Computed values

Compound	Space group	experiment	Method	Remark	Result
BiInTe	Pnma	-	HSE06	-	theoretical minimum direct band gap 0.96 eV; theoretical band-gap energy (incl. SOC) 0.35 eV; theoretical minimum direct band gap with spin-orbit coupling 0.36 eV
InSeF	C2/m	-	HSE06	-	theoretical minimum direct band gap 2.24 eV; theoretical band-gap energy (incl. SOC) 1.86 eV
RbCaNdCl6	P-31c	-	HSE06	4f levels left out	theoretical minimum direct band gap 6.63 eV
CuOsF7	Imma	-	HSE06	-	theoretical minimum direct band gap 3.38 eV
Ta3SBr4Cl3	P3m1	-	HSE06	-	theoretical minimum direct band gap 1.71 eV; theoretical band-gap energy (incl. SOC) 1.72 eV; theoretical minimum direct band gap with spin-orbit coupling 1.72 eV
La2Ti3O9	P-1	-	r2SCAN	-	theoretical minimum direct band gap 3.08 eV
Ag2HgO2	P43212	-	HSEsol	-	theoretical minimum direct band gap 1.43 eV; theoretical band-gap energy (incl. SOC) 1.42 eV; volumetric mass density 9.37 g/cc; signed distance to the hull of all other phases (positive above) -6 meV per atom
BaFe(PO4)F2	P21/c	-	HSE06	-	theoretical minimum direct band gap 3.67 eV
C12H30I4N2	C2/m	-	HSE06	-	theoretical minimum direct band gap 2.81 eV; theoretical band-gap energy (incl. SOC) 2.65 eV; theoretical minimum direct band gap with spin-orbit coupling 2.65 eV
Rb2Mo3O10 (rubidium trimolybdate)	C2/c	-	HSE06	-	theoretical minimum direct band gap 4.96 eV; theoretical band-gap energy (incl. SOC) 4.90 eV
KYb(C2O4)2·4H2O	C2/c	-	HSE06	-	theoretical minimum direct band gap 4.62 eV
murdochite (PbCu6O8)	-	-	r2SCAN+U	-	theoretical minimum direct band gap 0.94 eV; theoretical band-gap energy (incl. SOC) 0.96 eV
Sr2HTeF	I-4m2	-	HSE06	-	theoretical minimum direct band gap 2.99 eV; theoretical band-gap energy (incl. SOC) 2.70 eV; theoretical minimum direct band gap with spin-orbit coupling 2.72 eV
B2AsP	P-4m2	-	HSE06	-	theoretical minimum direct band gap 2.00 eV; theoretical band-gap energy (incl. SOC) 1.75 eV
Sc2O3 (scandium oxide)	R-3c	Sc2O3 (Ia-3): band gap 6.3 eV	HSE06	-	theoretical minimum direct band gap 6.18 eV
ZnNiGe2O6	P21/c	-	HSE06	-	theoretical minimum direct band gap 3.77 eV